{"formula": "barium indium iodide (BaInI3)", "sg": "Pnma, no. 62", "xc": "an estimate of Ce³⁺'s light (r2SCAN+U ΔSCF and a learned potential's force constants, scaled to measurement)", "estimated Eem (Ce³⁺, 5d→4f) [eV]": 3.00}
{"formula": "Hf4Al4Mg3Y4CaO24", "sg": "I-4, no. 82", "xc": "an estimate of Ce³⁺'s light (PBEsol ΔSCF and a learned potential's force constants, scaled to measurement)", "estimated Eem (Ce³⁺, 5d→4f) [eV]": 3.02}
{"formula": "Rb4Gd2MgHfO8", "sg": "Cmcm", "xc": "an estimate of Ce³⁺'s light (r2SCAN+U ΔSCF and a learned potential's force constants, scaled to measurement)", "estimated Eem (Ce³⁺, 5d→4f) [eV]": 1.75}